Computed values

NaLuPt6Ag2B2 (space group P6/mmm) | r²SCAN | net spin moment: 0.0 μ_B/atom
F6 Hf1 Li2 (space group P-31m) | r²SCAN | net spin moment: 0.0 μ_B/atom
K1 Te3 W3 (space group P63/m) | r2SCAN+rVV10 | net spin moment: 0.0 μ_B/atom
Hf1 Mn1 Rb1 S3 (space group Cmcm) | r²SCAN | net spin moment: 0.7 μ_B/atom
Nb1 Tm2 Zr5 (space group Amm2) | r²SCAN (remark: 4f moments left out) | net spin moment: 0.0 μ_B/atom
V3NbCo2 (space group P4/mmm) | r²SCAN | net spin moment: 0.6 μ_B/atom
Au2 Mg1 O4 (space group C2/c) | r²SCAN | net spin moment: 0.0 μ_B/atom
As2 Cd1 P2 Si2 Zn1 (space group P1) | r²SCAN | net spin moment: 0.0 μ_B/atom
Ni7 P4 (space group P-6m2) | r²SCAN | net spin moment: 0.0 μ_B/atom
Nb2WO7F (space group Cmmm) | r2SCAN+U | net spin moment: 0.0 μ_B/atom
Br6 K1 Rb2 Sb1 (space group Fm-3m) | r²SCAN | net spin moment: 0.0 μ_B/atom
olivine MgNiSiO4 | r2SCAN+U | net spin moment: 0.0 μ_B/atom
K6 P4 Re1 (space group P63mc) | r2SCAN+rVV10 | net spin moment: 0.1 μ_B/atom
Sb3AsTe6 (space group Cm) | r2SCAN+D4 | net spin moment: 0.0 μ_B/atom
Al3 S6 Y1 (space group I41/acd) | r2SCAN+rVV10 | net spin moment: 0.0 μ_B/atom
Ge1 In1 O1 (space group R-3m) | r²SCAN | net spin moment: 0.0 μ_B/atom
As4 Co4 Hf1 Zr2 (space group Pm) | r²SCAN | net spin moment: 0.0 μ_B/atom
Nb1 O1 (space group Pm-3m) | r²SCAN | net spin moment: 0.0 μ_B/atom
Co1 Ge1 Mn1 Rh1 (space group F-43m), +2% [111] uniaxial strain | HSE | net spin moment: 1.3 μ_B/atom [expt.: Co1 Ge1 Mn1 Rh1 (LiMgPdSn-type (Y-type) cubic Heusler, F-43m): saturation moment per atom = 1.225 μB (5 K, vibrating sample magnetometry up to 50 kOe)]
Ba2CuS3 (space group Immm) | r²SCAN | net spin moment: 0.0 μ_B/atom
Ta4 Ti3 W2 (space group P-1) | r²SCAN | net spin moment: 0.2 μ_B/atom
Co6 La1 Si4 (space group P-6m2) | r²SCAN | net spin moment: 0.0 μ_B/atom
Ba2 Cr1 F6 (space group P21/c) | r2SCAN+U | net spin moment: 0.0 μ_B/atom
B20 CrGe (space group P213), -3% isotropic strain within the (001) plane | GGA-PBEsol | net spin moment: 0.3 μ_B/atom